Calculated properties

With r2SCAN+rVV10, we obtain for HgZnSe2 (Pna21) (remark: without LO-TO splitting) a highest zone-center phonon of 221 cm⁻¹.
Calculations on VMoF$_6$ (#148) (ε_[11$\bar{2}$0] = +0.75%, uniaxial) with GGA-PBEsol (remark: without LO-TO splitting) yield a highest zone-center phonon of 503 cm⁻¹.
With GGA-PBEsol, we obtain for Rb2CdZnSb2 (P-6m2) (remark: without LO-TO splitting) a highest zone-center phonon of 184 cm⁻¹.
Calculations on Cu2In (C2/c) with HSE (remark: without LO-TO splitting) yield a highest zone-center phonon of 201 cm⁻¹.
With SevenNet-l3i5 (machine-learned potential), we obtain for Fe$_5$CoNi$_4$ (#83) (remark: doubtful: it relaxed to a cell whose proportions differ from the given one's by over 8%; without LO-TO splitting) a highest zone-center phonon of 237 cm⁻¹.
Calculations on Na6Si2O7 (P2/c) with SevenNet-0 (machine-learned potential) (remark: without LO-TO splitting) yield a highest zone-center phonon of 928 cm⁻¹.
Calculations on In3PAsSb (C2221) with r²SCAN (remark: without LO-TO splitting) yield a highest zone-center phonon of 311 cm⁻¹.
Calculations on YNiGe (#194) with r²SCAN (remark: doubtful: it relaxed to a cell whose proportions differ from the given one's by over 8%; without LO-TO splitting) yield a highest zone-center phonon of 264 cm⁻¹.
Calculations on triclinic Ca2LaO6Ru (P-1) with HSE (remark: not the ground state; without LO-TO splitting) yield a highest zone-center phonon of 742 cm⁻¹.
Calculations on dimagnesium silicate (#164) (under uniaxial strain of +3.6% in the [11$\bar{2}$0] direction, other dimensions fixed) with r²SCAN (remark: without LO-TO splitting) yield a highest zone-center phonon of 968 cm⁻¹. Experimentally, unstrained Mg2SiO4 (Fd-3m) has a highest zone-centre phonon of 834 cm⁻¹ (Raman).
Calculations on ordered Hf$_{0.5}$Zr$_{1.5}$Cu (#99) with PET-OMAD-S (machine-learned potential) (remark: without LO-TO splitting) yield a highest zone-center phonon of 196 cm⁻¹.
With r2SCAN+rVV10, we obtain for LiBaLaTe$_3$ (#63) (remark: has imaginary modes; without LO-TO splitting) a highest zone-center phonon of 334 cm⁻¹.
With SOGGA, we obtain for Fr$_2$ZnH$_4$ (#139) (remark: without LO-TO splitting) a highest zone-center phonon of 1291 cm⁻¹.
With r²SCAN, we obtain for Hf5Mn4Cu (P4/mmm) (remark: doubtful; without LO-TO splitting) a highest zone-center phonon of 181 cm⁻¹.
Calculations on Ba$_3$Ag$_2$Te$_4$ (#12) with r2SCAN+rVV10 (remark: without LO-TO splitting) yield a highest zone-center phonon of 129 cm⁻¹.
With HSE, we obtain for Sr$_2$Se$_3$ (#109) (pressurized to 4 GPa) (remark: without LO-TO splitting) a highest zone-center phonon of 274 cm⁻¹.